Simulation summary

- CaMg3Au4 (P4/mmm): DFT-r2SCAN (remark: metallic, and in good metals electrons carry most of the heat) Pugh's ratio B/G 2.77, longitudinal wave speed c_L 3.43 km s⁻¹, shear wave velocity 1.70 km s⁻¹, average acoustic velocity 1.90 km s⁻¹, characteristic Debye temperature Θ 212 K, minimum lattice contribution to the thermal conductivity 0.53 W/m·K
- BaTiO3/KNbO3 heterojunction, pseudomorphic on BaTiO3(001): a dielectric-dependent hybrid + spin-orbit coupling hole barrier from BaTiO3 into KNbO3 0.080 eV, theoretical band gap E_g of BaTiO3 3.187 eV, theoretical band gap E_g of KNbO3 2.891 eV
- ZnCN2 (I-42d), at 4 GPa: MACE-MPA-0 (machine-learned potential) lowest zone-center optical phonon frequency (negative if imaginary) 48.40 cm-1
- Co2PtS4 (Fd-3m): DFT-r2SCAN elastic constant C11 172 GPa, elastic constant C12 129 GPa, elastic constant C44 46.5 GPa
- Ba3AgBi2O9 (P-3m1): DFT-r2SCAN electronic DOS at the Fermi energy 0.26 per eV per atom
- LaScAl2 (Fm-3m), neutral La on the Al site, 64-atom cell, from the pure elements: DFT-HSE06 (remark: doubtful: it includes the strain energy of another functional's geometry) energy of formation 1.56 eV
- K2BaSnI6 (R3): DFT-PBEsol theoretical band gap 2.85 eV
- TiTa2VC2 (Pm): PET-OMAD-S (machine-learned potential) Voigt–Reuss–Hill shear modulus 111.8 GPa, VRH Young's modulus 283.7 GPa, VRH Poisson's ratio 0.268, polycrystalline longitudinal elastic wave velocity v_l 5.763 km s⁻¹, transverse acoustic velocity v_T in polycrystalline form 3.243 km s⁻¹, θ_D^el 461.5 K
- ScPt6In (P4/mmm), Cd atom occupying an In lattice site, 1 in 4: DFT-r2SCAN density of states within about 0.4 eV of the Fermi energy 0.621 states/eV per atom
- Th2(BO4)(PO4) (P21/c): DFT-r2SCAN E(VB) − E(VB−1) 0.00 eV
- K0.5Na0.5Ta0.25Nb0.75O3/KNbO3 on K0.5Na0.5Ta0.25Nb0.75O3(001): a dielectric-dependent hybrid + spin-orbit coupling hole barrier from K0.5Na0.5Ta0.25Nb0.75O3 into KNbO3 -0.034 eV, theoretical band gap E_g of K0.5Na0.5Ta0.25Nb0.75O3 3.202 eV, theoretical band gap E_g of KNbO3 2.955 eV
- K2NaNiF6 (I4/mmm), (110)-oriented surface, outermost layer NaNiF4, subsurface F, from the bulk band edges: r2SCAN+U surface electron affinity χ 5.75 eV
- HfNbTe4 (P2/m): r2SCAN+rVV10 net spin moment 0.00 μB per atom
- SrAl3B (P4mm): DFT-r2SCAN ΔE_f -0.30 eV/atom
- RbLiBr2 (Immm): DFT-r2SCAN average volume per atom 31.5 Å³/atom; vs observed: RbLiBr2 (Cmcm): volume 31.56 Å³/atom (diffraction)
- NiSc2NpO8 (C2/m): r2SCAN+U number of electrons in occupied 3d states per Ni atom 8.0, normalized first moment of the occupied Ni 3d projected density of states about the VBM -3.60 eV, number of electrons in occupied 3d states per Sc atom 1.1, normalized first moment of the occupied Sc 3d projected density of states about the VBM -2.63 eV, number of electrons in occupied 6d states per Np atom 1.7, normalized first moment of the occupied Np 6d projected density of states about the VBM -4.23 eV
- rock-salt ThSe(100)/hexagonal Hf5Al3N(10-10) junction: r2SCAN+rVV10 interface separation energy 1.57 J/m², minimum atom–atom distance between film and substrate 2.73 angstrom, contact potential difference -1.94 eV
- Rb2Ga2Se3 (C2/m): DFT-HSE06 theoretical lowest direct bandgap 2.01 eV, theoretical E_g (with SOC) 1.99 eV
- MgCd3Se4 (P-43m), H interstitial defect, in the growth that favours it most: r2SCAN+rVV10 with HSE06 band edges defect formation energy at the valence band maximum (q = +1) 0.58 eV, defect formation energy at the valence band maximum (q = -1) 3.86 eV
- ScTe4 (P4/mcc): r2SCAN+rVV10 ΔE_f -0.65 eV/atom
- InGa3As3Sb (Pm), on the lattice of InGa3P3Sb: DFT-HSE06 theoretical minimum direct band gap 0.553 eV
- SrInF5 (C2/c): G0W0 with spin-orbit coupling theoretical band gap 8.68 eV
- Yb5Pb3 (P63/mcm): DFT-r2SCAN average Bader charge of Yb 1.27 e, average Bader charge of Pb -2.11 e
- CaSnTeO6 (P-31c), holes in the valence band: HSE06 + spin-orbit coupling (remark: The holes are so heavy that they may hop rather than move in bands, which the calculation assumes) Seebeck coefficient (1e+18 cm⁻³ doping, 300 K) 738 μV/K, Seebeck coefficient (1e+19 cm⁻³ doping, 300 K) 540 μV/K, Seebeck coefficient (1e+20 cm⁻³ doping, 300 K) 342 μV/K, Seebeck coefficient (1e+21 cm⁻³ doping, 300 K) 154 μV/K
- TaAsO5 (P4/nmm), -1.2% uniaxial strain along [110]: r2SCAN+rVV10 strain energy per atom 0.905 meV atom⁻¹, uniaxial stress σ (positive in tension) -1.892 GPa
- TlSrSCl (R3m): DFT-HSE06 theoretical band gap 3.49 eV
- WIr2 (Cmcm): DFT-r2SCAN principal EFG component V_zz at the W site 3.27 ×10²¹ V/m²
- Na2NiO2 (Cmc21): r2SCAN+U rms displacement u_rms of Na along [100] at T = 298 K 0.106 angstrom, √⟨u_b²⟩ of Na at 298 K 0.103 angstrom, square root of the c-axis mean-square displacement (MSD) of Na at 298 K 0.107 angstrom, rms displacement u_rms of Ni along [100] at T = 298 K 0.069 angstrom, √⟨u_b²⟩ of Ni at 298 K 0.074 angstrom, square root of the c-axis mean-square displacement (MSD) of Ni at 298 K 0.080 angstrom
- KInCl4 (Pnna): r2SCAN+rVV10 theoretical lowest direct bandgap 4.25 eV
- Mo2RhCo (Pmmm), +2.4% uniaxial strain along [001]: BLYP density of states within about 0.2 eV of the Fermi energy 0.686 states/eV per atom, mean magnitude of the group velocity on the Fermi surface 4.356 10⁵ m/s
- Y3ScAl8 (R3m), (10-11)-oriented surface, outermost layer half a layer of Al, subsurface Y, 3 Al, Y, Al and Sc: DFT-r2SCAN work function 3.58 eV
- KSrMnCl5 (C2/c): r2SCAN+U+rVV10 saturation magnetic polarisation J_s 0.23 T